DFT results

Al3RuC3 (R-3m), random alloy by DFT-r2SCAN => average aluminum–carbon nearest-neighbour (NN) separation 2.06 Å, average ruthenium–carbon nearest-neighbour (NN) separation 2.12 Å
orthorhombic ordered Si0.5Ge0.5 (Imm2, orthorhombic), biaxially strained by -0.8% in the (001) plane by PET-OMat-S (machine-learned potential) => average volume per atom 22.9 Å3/atom
rhombohedral LiO6Pb2Sc (R3, rhombohedral) by SevenNet-0+D3(BJ) (machine-learned potential) => second-order elastic constant C44 44.56 GPa, Poisson's ratio (Hill) 0.296, longitudinal sound speed in the polycrystalline material 4.534 km s⁻¹, transverse acoustic velocity vT in polycrystalline form 2.441 km s⁻¹, elastic-constant Debye temperature TD 348.3 K
triclinic K2MnO8Si3 (P1, triclinic) by r2SCAN + spin-orbit coupling => spin magnetization 0.28 T
Co4Ni7Pt (P-1) by DFT-r2SCAN => d(log moment)/d(log volume) 0.60, K 221 GPa
orthorhombic MgNb2Ta (Cmme, orthorhombic) by DFT-r2SCAN => density 8.67 g/cm³, energy relative to the most stable decomposition products 57 meV per atom, cohesion energy 5.58 eV/atom, electronic DOS g(EF) 1.11 per eV per atom
orthorhombic C23SV36 (Pmm2, orthorhombic), NSP calculation by DFT-r2SCAN => density 6.04 g/cm³, cohesion energy 6.37 eV/atom, electronic DOS g(EF) 0.453 per eV per atom
monoclinic Ag3P11 (Cm, monoclinic) by DFT-r2SCAN => highest polar LO phonon frequency 482 cm-1
orthorhombic Gd2S5Sn (Pbam, orthorhombic), Hf incorporated on the Gd sublattice, 1 out of 8 by DFT-r2SCAN => substitutional energy 1.98 eV
C6H12N4O6 (P21/c) by r2SCAN+rVV10 => electron occupation of the 2p subshell per nitrogen atom 4.2, occupied N 2p band center relative to the valence band maximum -4.51 eV
monoclinic ordered MgTe0.5Se0.5 (Cm, monoclinic) by r2SCAN+rVV10 => C11 72.0 GPa, C12 27.6 GPa, C13 32.5 GPa, C22 69.6 GPa, C23 36.2 GPa, C33 63.0 GPa
monoclinic B2S3 (P21/c) by BLYP (remark: it relaxed far from the starting structure) => average volume per atom 54.4 Å3/atom; vs expt.: volume = 20.04 Å³/atom (diffraction)
ZrIn3 (I4/mmm) by DFT-r2SCAN => C11 145 GPa, C12 62.4 GPa, C13 48.2 GPa, C33 147 GPa, C44 46.6 GPa, C66 64.2 GPa
monoclinic BaCuF6Ga (C2, monoclinic) by DFT-r2SCAN => energy above the convex hull 127 meV per atom, cohesion energy 4.48 eV/atom, density 4.53 g/cm³
monoclinic selenium monobromide (Se2Br2) (P21/c, monoclinic) by r2SCAN+rVV10 => energy separation between the two highest valence bands 0.00 eV
tetragonal ordered In0.5Al0.5S (I4/mcm, tetragonal) by r2SCAN+rVV10 => calculated smallest direct band-gap energy Eg,dir 0.32 eV
monoclinic O12P4RbYb (P21/c, monoclinic) by DFT-HSE06 => calculated band gap 5.02 eV
tetragonal LiSr2C3H (P4/mbm, tetragonal) by DFT-r2SCAN => m* of holes parallel to the (001) plane 0.31 m0, hole effective mass along the c axis 1.9 m0
tetragonal F4FrI (I4/mcm, tetragonal) by r2SCAN shifted to the HSE06 gap => threshold energy for direct absorption of 1 per micrometer 5.04 eV, calculated absorption onset relative to the band gap 0.44 eV, threshold energy for direct absorption of 10 per micrometer 6.55 eV, direct absorption coefficient at 589 nm 0.00 per μm, theoretical maximum power conversion efficiency of a 0.5 μm thick solar cell from direct absorption 0.0 %
Ra2YRuO6 (Fm-3m) by DFT-r2SCAN => unsigned quadrupole coupling constant (QCC) of Ru 0.350 MHz, maximum ruthenium nuclear quadrupole resonance (NQR) frequency 0.105 MHz, Vzz at the O nucleus 5.86 ×10²¹ V/m², EFG asymmetry parameter η at the O site 0.03, unsigned quadrupole coupling constant (QCC) of O 3.63 MHz, maximum oxygen nuclear quadrupole resonance (NQR) frequency 1.09 MHz
triclinic BO6Sn2V (P-1, triclinic) by r2SCAN+rVV10 => ΔHf -2.18 eV/atom
Sr6SnO8 (Fm-3m), interstitial Sn by DD-RSH-CAM (remark: further charges may be stable) => (+4/+3) CTL above the VBM 2.53 eV, (+4/+3) CTL below the CBM 3.16 eV, (+3/+2) CTL above the VBM 2.72 eV, (+3/+2) CTL below the CBM 2.97 eV, (+2/0) CTL above the VBM 4.83 eV, (+2/0) CTL below the CBM 0.86 eV
tetragonal Pt8V (I4/mmm, tetragonal) by DFT-r2SCAN => ΔHf -0.29 eV/atom
orthorhombic BaCoO6Se2 (Pnma, orthorhombic) by r2SCAN+U => electron occupation of the 5p subshell per barium atom 6.0, occupied Ba 5p band center relative to the valence band maximum -11.17 eV, electron occupation of the 3d subshell per cobalt atom 7.2, occupied Co 3d band center relative to the valence band maximum -2.22 eV, electron occupation of the 4p subshell per selenium atom 2.2, occupied Se 4p band center relative to the valence band maximum -5.22 eV